{"formula": "triclinic C14H14AgClN4O4", "sg": "P-1", "xc": "r2SCAN+rVV10", "mean atoms-in-molecules (AIM) charge on Ag [e]": 0.60, "mean atoms-in-molecules (AIM) charge on C [e]": 0.30, "mean atoms-in-molecules (AIM) charge on O [e]": -1.06, "mean atoms-in-molecules (AIM) charge on N [e]": -1.30, "mean atoms-in-molecules (AIM) charge on H [e]": 0.10, "mean atoms-in-molecules (AIM) charge on Cl [e]": 3.30}
{"formula": "tongbaite (Cr3C2)", "xc": "r2SCAN", "compression modulus [GPa]": 233, "observed": "bulk modulus = 319 GPa (polycrystal, ultrasonic interferometry)"}
{"formula": "tetragonal Bi4Ni4Ti3", "sg": "I-42m", "case": "at T = 300 K", "xc": "r2SCAN", "phonon thermal conductivity along the a axis [W m⁻¹ K⁻¹]": 8.1, "κL along b [W m⁻¹ K⁻¹]": 8.1, "c-axis phonon thermal conductivity kph [W m⁻¹ K⁻¹]": 7.5}
{"formula": "trigonal Hf2MgP3", "sg": "P-3m1", "xc": "r2SCAN", "density of states at the Fermi energy including spin-orbit interaction [per eV per atom]": 0.20, "SOC-corrected cohesive energy [eV/atom]": 5.18}
{"formula": "trigonal PdPt2LaSi2", "sg": "P-3m1", "case": "(10-10) surface plane, t_film = 10.9 Å", "xc": "PBEsol", "electronic density of states near the Fermi level (within about 0.2 eV) [states/eV per atom]": 0.476}
{"formula": "hexagonal TaTiCAs", "sg": "P63mc", "xc": "r2SCAN", "V/N [Å^3/atom]": 13.7}
{"formula": "tetragonal AlAgY2", "sg": "P4/mmm", "xc": "r2SCAN", "minimum yttrium–silver bond distance d_min [Å]": 3.13, "minimum yttrium–aluminum bond distance d_min [Å]": 3.15}
{"formula": "hexagonal AuCaSb", "sg": "P63/mmc", "case": "(10-12) surface plane", "xc": "r2SCAN+rVV10", "surface energy [J m-2]": 0.73}